Within HSE, Na2Ru(OH)6 (P-3) is found to have a computed Eg of 2.28 eV.
Within HSE, GeSbP (Pm) is found to have a computed Eg of 0.54 eV.
KNaPdCl6 (P312) was studied in r2SCAN+rVV10, where its computed Eg equals 1.75 eV.
Within HSE, MgOs2O6 (C2/m) is found to have a computed Eg of 1.54 eV.
Within HSE, CuAl4 (R-3m) is found to have a computed Eg of 0.00 eV.
Within HISS+SOC, In4GaAl3As8 (I-4m2) (on the lattice of In4GaAl3Sb8) (remark: doubtful: the gap is so narrow that the bands may be crossed or inverted) is found to have a computed Eg of 0.12 eV.
Y6Rh5Ga (001) (Immm) (7.2 Å thick) was studied in N12, where its computed Eg equals 0.00 eV.
Within GW (G₀W₀@HSE06), SbSc3Se6 (P21/m) is found to have a computed Eg of 1.93 eV.
Within HSE, PaTe3 (P21/m) is found to have a computed Eg of 0.00 eV.
LaY2O4 (Cmcm) (in the LaSc2O4 lattice) was studied in HSE, where its computed Eg equals 0.00 eV.
Zn4SSeTe2 (P-42m) was studied in HSE, where its computed Eg equals 1.93 eV.
Al2TaC2 (C2/m) (C2/m configuration) was studied in vdW-DF-cx, where its computed Eg equals 0.00 eV.
Within HSE, Y2Sc2InN5 (Immm) is found to have a computed Eg of 1.62 eV.
As measured, VCl3 (R-3) has a band gap of 2.08 eV (film, 1 layer, 4.3 K, scanning tunnelling spectroscopy). Within HSEsol, vanadium trichloride (R-3) is found to have a computed Eg of 2.40 eV.
Y5Ge2Sb2 (Cmce) was studied in r2SCAN+rVV10, where its computed Eg equals 0.00 eV.
Ni2CuSn (I4/mmm) was studied in HSE, where its computed Eg equals 0.00 eV.
HfIrCu4 (F-43m) was studied in r²SCAN, where its computed Eg equals 0.00 eV.
Rb4Ce3CrS8 (R-3m) was studied in HSE, where its computed Eg equals 1.67 eV.
Sr2Ga2O5 (Pbca) was studied in r²SCAN, where its computed Eg equals 3.75 eV.
UICl2 (Cmcm) was studied in HSE, where its computed Eg equals 2.24 eV.
Within HSE, Rb3ScBi2 (Ibam) is found to have a computed Eg of 0.91 eV.
Within r2SCAN+U+rVV10, CdFe2I2Br6 (P-3) is found to have a computed Eg of 1.31 eV.
When LiGaSe2 (Pna21) is measured, the band gap is 3.66 eV (at 80 K, from the optical absorption edge, on a single crystal). LiGaSe2 (Pna21) was studied in vdW-DF2, where its computed Eg equals 1.54 eV.
CdZn3As2Cl2 (Pmc21) was studied in HSE, where its computed Eg equals 2.29 eV.